DFT results

Task: estimate the r²SCAN result for LiRhS4 in P2_1/c, #14 (300 K).
Answer: phonon frequency at 50% of cumulative κ_lat (grain size 100 nm) 106 cm^-1 and phonon frequency at 90% of cumulative κ_lat (grain size 100 nm) 200 cm^-1

Q: What does MACE-MPA-0 (machine-learned potential) give for Y4AgAu3Te2 in Imm2, #44?
A: The V/N is 27.0 Å³/atom.

Task: estimate the r²SCAN result for La2RhGe2 in C2/m.
Answer: V/N 24.3 Å³/atom

Q: What does r2SCAN+rVV10 give for PtSeS in P3m1?
A: The average on-site IFC (Pt) is 313 N/m, the average on-site IFC (Se) is 178 N/m and the average on-site IFC (S) is 159 N/m.

Task: estimate the r²SCAN result for SmPd2Si in Pnma, #62.
Answer: elastic tensor component C11 178 GPa, elastic tensor component C12 106 GPa, elastic tensor component C13 98.6 GPa, elastic tensor component C22 222 GPa, elastic tensor component C23 93.2 GPa and elastic tensor component C33 181 GPa

Task: estimate the r²SCAN result for CaAgIn2 in Cmcm.
Answer: D(E) averaged from about 0.4 eV below to about 0.4 eV above EF 0.311 states/eV per atom and maximum zone-centre vibrational frequency of the computational cell 173.0 cm^-1

Q: What does r2SCAN+rVV10 give for HgIBr in Cmc21?
A: The elastic tensor component C11 is 12.1 GPa, the elastic tensor component C12 is 11.6 GPa, the elastic tensor component C13 is 7.9 GPa, the elastic tensor component C22 is 25.3 GPa, the elastic tensor component C23 is 6.3 GPa and the elastic tensor component C33 is 19.4 GPa.

Task: estimate the r²SCAN result for Rb3KRu2O8 in P-3m1.
Answer: Curie-Weiss temperature θCW -20 K

Task: estimate the HSE result for BaPtF6 in R-3, #148.
Answer: computed Eg^dir 4.95 eV and computed band gap in the presence of spin-orbit coupling 4.65 eV

Q: What does r²SCAN give for Ag2Au3In in Cmmm, #65?
A: The spectral reflectance R(λ) at 450 nm is 66 %, the spectral reflectance R(λ) at 550 nm is 77 %, the spectral reflectance R(λ) at 633 nm is 79 % and the spectral reflectance R(λ) at 650 nm is 80 %.

Q: What does r²SCAN give for kappa-phase Zr9Mo4O3?
A: The elastic tensor component C11 is 255 GPa, the elastic tensor component C12 is 111 GPa, the elastic tensor component C13 is 115 GPa, the elastic tensor component C33 is 298 GPa and the elastic tensor component C44 is 67.0 GPa.

Task: estimate the r2SCAN+rVV10 result for LiBH3 in C2/m, #12.
Answer: V/N 7.1 Å³/atom

Q: What does GGA-PBEsol give for Li2O in Fm-3m, #225?
A: The minimum optical phonon frequency ω_min at the Γ point (imaginary modes negative) is 443.5 cm^-1, the orientationally averaged electronic relative permittivity εr,∞ is 2.945, the directionally averaged long-wavelength refractive index is 1.716 and the refractive index difference ne − no is 0.000.
Experiment gives Li2O (Fm-3m) an electronic permittivity of 2.68 (infrared reflectivity) and a refractive index of 1.644 (at 589.3 nm, 293 K).

Task: estimate the HSE06+D3 result for a neutral S vacancy in WMoS4 in Pmma.
Answer: net moment change per monovacancy (ΔM_vac) 0.00 Bohr magnetons

Q: What does r²SCAN give for Ti2PdCu3Al2 in P-4m2, #115?
A: The CIELAB lightness L* is 70, the a* value is 1, the yellowness (b*) is 3 and the C*ab is 3.

Task: estimate the r²SCAN result for a Mn3Pt(101) slab in I4/mmm, #139 (terminated by a half-occupied layer of Mn, with Mn and Pt beneath).
Answer: magnetic moment within the atomic spheres of the uppermost Mn atoms 4.21 Bohr magnetons

Task: estimate the r²SCAN result for CoRh2 in Immm, #71.
Answer: ΔHf 0.06 eV atom⁻¹

Q: What does HSE give for a Se dopant on a Cl site in NdOCl in P4/nmm, #129 (remark: 4f levels left out)?
A: The ε(0/-) − Ev is 1.95 eV and the Ec − ε(0/-) is 4.11 eV.

Task: estimate the HSE06 with r2SCAN's spin-orbit shift result for monolayer MgPSe3 stacked on monolayer ZrSeS.
Answer: computed energy gap of the bottom layer 1.38 eV and computed energy gap of the top layer 3.04 eV

Q: What does r²SCAN give for AgMgCr2O8 in C2/m, #12?
A: The electron effective mass mn* (density of states) is 8.5 m0, the effective density of states in the conduction band at 300 K is 6.2e+20 cm^-3, the ΔE to next CB (same spin) is 1.38 eV, the effective mass of a hole (m*h) is 9.9 m0, the density of states effective mass of holes is 13 m0 and the effective density of states in the valence band at 300 K is 1.2e+21 cm^-3.

Task: estimate the r2SCAN+rVV10 result for the (0001) surface of KSmS2 in R-3m (ending in half a plane of K over S).
Answer: surface energy 0.66 J m-2

Task: estimate the r2SCAN+SOC result for a Mg dopant on a Ta site in rocksalt TaC in Fm-3m, #225 (1-in-16 replacement) (remark: doubtful).
Answer: ΔE_sub 1.51 eV

Task: estimate the r²SCAN result for a SrPdSi(111) slab in P2_13, #198 (terminated by a half-occupied layer of Sr, with Si beneath).
Answer: workfunction 3.54 eV

Task: estimate the GGA-PBEsol result for Cu2Sn2Te3 in P2_1/c, #14 (at a pressure of 1 GPa).
Answer: lattice parameter along the a axis 6.522 Å, b 8.643 Å, cell length c 6.999 Å, density 7.491 g/cm^3, mean nearest-neighbour distance 2.691 Å and shortest Cu nearest-neighbour distance 2.615 Å

Task: estimate the r2SCAN+rVV10 result for RbNiUTe3 in P21/m.
Answer: principal component of the electric field gradient at the rubidium site -2.14 ×10²¹ V/m², rubidium electric field gradient (EFG) asymmetry parameter 0.32, magnitude of CQ(Rb) 6.91 MHz, highest pure quadrupole resonance frequency of rubidium 3.51 MHz, principal component of the electric field gradient at the nickel site -6.64 ×10²¹ V/m² and nickel electric field gradient (EFG) asymmetry parameter 0.82

Task: estimate the r2SCAN with HSE06 band edges result for InGaAs2 (110) contacted by Cu (remark: this method failed a lab check: a barrier's change between two contacts on one III–V crystal; this method failed a lab check: a barrier's change between two nitrides or other such compounds on Si or Ge).
Answer: Schottky barrier Φp 0.551 eV

Task: estimate the r2SCAN+rVV10 result for Au3Sn2Te2 in C2/m, #12 (remark: metallic, and in good metals electrons carry most of the heat).
Answer: ratio of bulk modulus to shear modulus 3.26, longitudinal acoustic velocity 2.69 km/s, transverse sound velocity 1.25 km/s, average speed of sound 1.41 km/s, Debye temperature θD 143 K and minimal lattice thermal conductivity (k_min) 0.34 W m⁻¹ K⁻¹

Task: estimate the r2SCAN+U result for Bi2NiAlO6 in R3.
Answer: K0 131 GPa

Task: estimate the r²SCAN result for HfCu5Au6 in Immm.
Answer: volume-specific absorption cross-section σ_abs/V of a small sphere in H₂O (400–700 nm) 17 μm²/μm³ and volume-specific absorption cross-section σ_abs/V of a small sphere in H₂O (700–1350 nm) 4.3 μm²/μm³

Q: What does r²SCAN give for Hf3SnC2 in P6_3/mmc, #194?
A: The first-neighbor distance r(Hf–C) is 2.24 Å and the first-neighbor distance r(Hf–Sn) is 3.07 Å.

Task: estimate the r²SCAN result for Ti5MoZn4 in P4/mmm, #123.
Answer: K0 125 GPa

Task: estimate the r²SCAN result for Sr2Pd4AgSb3 in P-4m2, #115.
Answer: plasma frequency 4.23 eV, root mean square (RMS) electron velocity on the Fermi surface 5.95 ×10⁵ m/s, bulk resistivity × electron mean free path 17.1 ×10⁻¹⁶ Ω m², lowest plasma frequency ωp 3.48 eV, ħω_p (max) 4.56 eV and ρ0λ along the best axis 14.5 ×10⁻¹⁶ Ω m²